Simulation summary

Formula & Space group & System & Method & Volume per atom [Å^3/atom] & observed \\
\hline
Na5TlSe4 & I222 & - & r2SCAN+rVV10 & 27 & - \\
MnMo2O7 & R-3 & - & PBE+U & 22 & - \\
ZrTa2C3 & P-3m1 & - & PET-OMat-S (machine-learned potential) & 12 & - \\
LiSrP & P-6m2 & - & r2SCAN+rVV10 & 22 & - \\
W2Ta & P-3m1 & - & PBE & 17 & - \\
galena (PbS) & Fm-3m & +1% biaxial strain in the (001) plane & PBE & 27 & unstrained PbS (Fm-3m): volume = 25.91 Å³/atom (150 K, diffraction) \\
calcium scandium silicate & Ia-3d & - & r2SCAN & 11 & volume = 11.40 Å³/atom (diffraction) \\
La2Pd2Pb & P4/mbm & - & r2SCAN & 25 & volume = 24.87 Å³/atom (diffraction) \\
HfTi2 & P6/mmm & - & r2SCAN & 19 & - \\
Zr & Fm-3m & - & PBE & 23 & Zr (Im-3m): volume = 23.72 Å³/atom (diffraction) \\
CdAlCl4 & P-3 & - & r2SCAN+rVV10 & 27 & - \\
MgAu2Ga & Fm-3m & - & r2SCAN & 17 & MgAu2Ga (P63/mmc): volume = 17.91 Å³/atom (297 K, diffraction) \\